Crystal & Symmetry & Case & Method & Result & measured \\
\hline
cubic sodium hexafluoroantimonate & Fm-3m, cubic & P = 10 GPa & r²SCAN & a 7.787 angstrom; theoretical density 3.639 g/cm³; average distance from each atom to its closest neighbor 1.884 angstrom; minimum first-shell distance around Sb 1.862 angstrom; longest center-to-vertex distance in the Sb coordination polyhedron 1.862 angstrom & NaSbF6 (Fm-3m) at ambient pressure: a = 8.203 Å \\
lithium fluoride & - & P = 1.5 GPa & PBEsol & a 3.988 angstrom; theoretical density 2.716 g/cm³; average distance from each atom to its closest neighbor 1.994 angstrom; minimum first-shell distance around F 1.994 angstrom; longest center-to-vertex distance in the F coordination polyhedron 1.994 angstrom; relative volume change -1.899 % & LiF (rock-salt, Fm-3m) at ambient pressure: density 2.6 g/cm³; LiF (sodium chloride structure, Fm-3m) at ambient pressure: a = 4.02 Å (298 K) \\
trigonal AuCuSn2 & P-3m1, trigonal & - & PBEsol & a 4.231 angstrom; c lattice constant 5.233 angstrom; theoretical density 10.19 g/cm³; average distance from each atom to its closest neighbor 2.667 angstrom & a = 4.26, c = 5.269 Å (single crystal, X-ray diffraction) \\
tetragonal InSi2NbO8 & I-4m2, tetragonal & - & PBEsol & a 6.525 angstrom; c lattice constant 5.968 angstrom; theoretical density 5.122 g/cm³; average distance from each atom to its closest neighbor 1.708 angstrom & - \\
rock-salt NaBr & Fm-3m & at 4 GPa & PBEsol & a 5.661 angstrom; theoretical density 3.767 g/cm³; average distance from each atom to its closest neighbor 2.830 angstrom; minimum first-shell distance around Na 2.830 angstrom; longest center-to-vertex distance in the Na coordination polyhedron 2.830 angstrom; relative volume change -12.36 % & NaBr (NaCl structure, Fm-3m) at ambient pressure: a = 5.977 Å (299 K); NaBr (rock salt, Fm-3m) at ambient pressure: density 3.203 g/cm³ (298 K, X-ray density) \\
stolzite (PWO) & - & - & PBEsol & a 5.465 angstrom; c lattice constant 11.91 angstrom; theoretical density 8.499 g/cm³; average distance from each atom to its closest neighbor 1.932 angstrom; average distance d_avg from Pb to the 8 nearest atoms 2.605 angstrom & a = 5.45, c = 12.03 Å (H0_4), density 8.46 g/cm³ (given as specific gravity) \\
trigonal Ti3Ta3Al2C4 & P3m1, trigonal & - & PBE & a 3.095 angstrom; c lattice constant 18.77 angstrom & - \\
tetragonal ScAlN2 & P4/mmm, tetragonal & [110] axis strained uniaxially by -1.5% & PBEsol & a 3.017 angstrom; c lattice constant 4.328 angstrom; theoretical density 4.215 g/cm³; average distance from each atom to its closest neighbor 2.113 angstrom; minimum first-shell distance around Sc 2.113 angstrom; longest center-to-vertex distance in the Sc coordination polyhedron 2.164 angstrom & - \\
ε-dititanium nitride & P42/mnm, tetragonal & - & PBEsol & a 4.903 angstrom; c lattice constant 3.003 angstrom; theoretical density 5.050 g/cm³; average distance from each atom to its closest neighbor 2.058 angstrom; minimum first-shell distance around N 2.058 angstrom; longest center-to-vertex distance in the N coordination polyhedron 2.059 angstrom & a = 4.94, c = 3.03 Å (ε, tetragonal), density 4.913 g/cm³ (X-ray density) \\
ZnSiCS & - & sheet & PBE & a 3.489 angstrom; average distance from each atom to its closest neighbor 1.965 angstrom; distance between the outermost atomic planes 3.180 angstrom; average distance d_avg from Zn to the 3 nearest atoms 2.030 angstrom & - \\
D022 niobium trialuminide & I4/mmm, tetragonal & [110] axis strained uniaxially by +2% & PBEsol & a 3.859 angstrom; c lattice constant 8.541 angstrom; theoretical density 4.541 g/cm³; average distance from each atom to its closest neighbor 2.699 angstrom; minimum first-shell distance around Al 2.699 angstrom; longest center-to-vertex distance in the Al coordination polyhedron 2.878 angstrom & unstrained NbAl3 (DO22, I4/mmm): density 4.5 g/cm³ (approximate); unstrained NbAl3 (D0_22, I4/mmm): a = 3.845, c = 8.601 Å \\
α-magnesium hydride & - & - & PBEsol & a 4.473 angstrom; c lattice constant 3.008 angstrom; theoretical density 1.453 g/cm³; average distance from each atom to its closest neighbor 1.926 angstrom & a = 4.52, c = 3.025 Å (β, rutile type), density 1.45 g/cm³ (tetragonal, 298 K) \\
cubic LiNi2Sn & Fm-3m, cubic & - & PBEsol & a 5.916 angstrom; theoretical density 7.796 g/cm³; average distance from each atom to its closest neighbor 2.562 angstrom & a = 5.963 Å (diffraction) \\
rhombohedral Ca3Ni2O6 & R-3c, rhombohedral & - & PBE+U & a 9.087 angstrom; c lattice constant 10.59 angstrom & - \\
NbMo3 & P4/mmm & - & PBEsol & a 4.470 angstrom; c lattice constant 3.162 angstrom; theoretical density 10.01 g/cm³; average distance from each atom to its closest neighbor 2.738 angstrom & - \\
monoclinic Hf4TiC5 & C2/m, monoclinic & Mn atom occupying a Hf lattice site (MnHf) (site 2 of 2), 1/12 substitution & r²SCAN & a 5.589 angstrom; cell parameter along the b axis 3.227 angstrom; c lattice constant 13.26 angstrom; average distance from the dopant site to its 6 nearest neighbors 2.237 angstrom; volumetric strain based on volume per atom -1.640 % & - \\
tetragonal Sn3CuO4 & P4mm, tetragonal & - & rVV10 & a 3.888 angstrom; c lattice constant 9.114 angstrom & - \\
D022 vanadium trialuminide & - & - & PBE & a 3.768 angstrom; c lattice constant 8.313 angstrom; theoretical density 3.712 g/cm³; average distance from each atom to its closest neighbor 2.664 angstrom & a = 3.78, c = 8.33 Å (D0_22) \\
monoclinic NaInS2 & C2/m, monoclinic & - & PBEsol & a 6.580 angstrom; cell parameter along the b axis 3.801 angstrom; c lattice constant 6.983 angstrom; theoretical density 4.045 g/cm³; average distance from each atom to its closest neighbor 2.693 angstrom; average distance d_avg from S to the 6 nearest atoms 2.754 angstrom & - \\
monoclinic MoTa2VO8 & Cm, monoclinic & -0.5% (001) biaxial strain & PBE & a 12.21 angstrom; cell parameter along the b axis 3.991 angstrom; c lattice constant 6.756 angstrom; theoretical density 6.699 g/cm³; average distance from each atom to its closest neighbor 1.925 angstrom; minimum first-shell distance around Mo 1.773 angstrom & - \\
orthorhombic FePI & Pmn21, orthorhombic & - & PBEsol & a 3.538 angstrom; cell parameter along the b axis 5.049 angstrom; c lattice constant 5.833 angstrom & - \\
monoclinic Mo4S7Se & Pm, monoclinic & As atom occupying a S lattice site (AsS) (site 2 of 7), x_As = 14.3% & PBE+D3(BJ) & a 5.494 angstrom; cell parameter along the b axis 3.175 angstrom; c lattice constant 12.09 angstrom; average distance from the dopant site to its 3 nearest neighbors 2.539 angstrom; volumetric strain based on volume per atom -0.005 % & - \\
trigonal WSeTe & P3m1, trigonal & - & rev-vdW-DF2 & a 3.416 angstrom; c lattice constant 27.20 angstrom & - \\
tetragonal Li2PbGeS4 & I-42m, tetragonal & Ga atom occupying a Ge lattice site (GaGe), 1/4 substitution & r²SCAN & a 6.461 angstrom; c lattice constant 8.022 angstrom; volumetric strain based on volume per atom 0.195 % & - \\
trigonal Cu2GaAlO4 & P-3m1, trigonal & Zn atom occupying a Cu lattice site (ZnCu), doped at 1 in 8, biaxially strained by -3% in the (0001) plane & PBEsol & a 2.824 angstrom; c lattice constant 11.60 angstrom; average distance from the dopant site to its 2 nearest neighbors 1.948 angstrom; volumetric strain based on volume per atom 0.892 % & - \\
rocksalt potassium fluoride & - & - & PBEsol & a 5.309 angstrom; theoretical density 2.578 g/cm³; average distance from each atom to its closest neighbor 2.655 angstrom; minimum first-shell distance around F 2.655 angstrom; longest center-to-vertex distance in the F coordination polyhedron 2.655 angstrom & a = 5.34 Å (298 K, x-ray diffraction), density 2.48 g/cm³ (cubic, 298 K) \\
full-Heusler ScPd2Sn & - & - & PBEsol & a 6.495 angstrom; theoretical density 9.128 g/cm³; average distance from each atom to its closest neighbor 2.812 angstrom & a = 6.502 Å (polycrystal, powder X-ray diffraction) \\
delafossite LaCuO2 & - & P = 8 GPa & r²SCAN & a 3.750 angstrom; c lattice constant 16.70 angstrom; theoretical density 5.743 g/cm³; average distance from each atom to its closest neighbor 1.929 angstrom; minimum first-shell distance around O 1.777 angstrom; longest center-to-vertex distance in the O coordination polyhedron 1.777 angstrom & LaCuO2 (delafossite, R-3m) at ambient pressure: a = 3.833, c = 17.092 Å \\
delta-TiH2 & Fm-3m & at 4.5 GPa & r²SCAN & a 4.367 angstrom; theoretical density 3.977 g/cm³; average distance from each atom to its closest neighbor 1.891 angstrom; minimum first-shell distance around Ti 1.891 angstrom; longest center-to-vertex distance in the Ti coordination polyhedron 1.891 angstrom; relative volume change -2.828 % & TiH2 (fcc, Fm-3m) at ambient pressure: a = 4.461 Å (made under electron beam, 1 Mrad/s, X-ray diffraction), density 3.75 g/cm³ \\
Ti2InC MAX phase & - & +2% (0001) biaxial strain & PBEsol & a 3.170 angstrom; c lattice constant 13.91 angstrom; theoretical density 6.108 g/cm³; average distance from each atom to its closest neighbor 2.349 angstrom; minimum first-shell distance around Ti 2.129 angstrom; longest center-to-vertex distance in the Ti coordination polyhedron 2.129 angstrom & unstrained Ti2InC (MAX phase, P63/mmc): a = 3.13, c = 14.06 Å; unstrained Ti2InC (P63/mmc): density 6.2 g/cm³ (theoretical density from lattice parameters) \\
TiSiC2 & P63mc & Ta substituting for Ti, 1 in 8 & PBEsol & a 3.173 angstrom; c lattice constant 10.68 angstrom; average distance from the dopant site to its 4 nearest neighbors 2.030 angstrom; volumetric strain based on volume per atom 0.590 % & - \\
hexagonal boron nitride & P-6m2, hexagonal & P = 1.5 GPa & rev-vdW-DF2 & a 2.509 angstrom; c lattice constant 6.295 angstrom; theoretical density 2.402 g/cm³; average distance from each atom to its closest neighbor 1.449 angstrom; minimum first-shell distance around N 1.449 angstrom; longest center-to-vertex distance in the N coordination polyhedron 1.449 angstrom & BN (hexagonal B12) at ambient pressure: density 2.25 g/cm³ (X-ray density); BN (α, hexagonal, P-6m2) at ambient pressure: a = 2.504, c = 6.661 Å \\